Simulation summary

tetragonal Cr2EuAs2 (I4/mmm); r²SCAN; average volume per atom: 20 Å3/atom
trigonal Ni2Pt3Ru (P3m1); rMS-RPBEl; average volume per atom: 14 Å3/atom
LiMo2SbO8 (C2/c); r²SCAN; average volume per atom: 12 Å3/atom
Ca5LaPt6 (Cmmm); r²SCAN; average volume per atom: 22 Å3/atom
monoclinic Ni6ZrHf2Sc3 (C2/m); r²SCAN; average volume per atom: 16 Å3/atom
rhombohedral Be8Ni4Co (R-3m); r²SCAN; average volume per atom: 8 Å3/atom
zinc-blende CdTe (F-43m); MS2; average volume per atom: 34 Å3/atom [measured: volume = 34.01 Å³/atom (diffraction)]
tetragonal Ir12CoMn3 (P4/mmm); r²SCAN; average volume per atom: 14 Å3/atom
Ca3InP3 (Pnma); r²SCAN; average volume per atom: 24 Å3/atom
hexagonal Hg3Ru2Y (P6/mmm); PET-OMat-S (machine-learned potential); average volume per atom: 21 Å3/atom
orthorhombic PtBa2Sb3 (Fmmm); r2SCAN+rVV10; average volume per atom: 33 Å3/atom
monoclinic InKCs2Br6 (P21/c); r2SCAN+rVV10; average volume per atom: 37 Å3/atom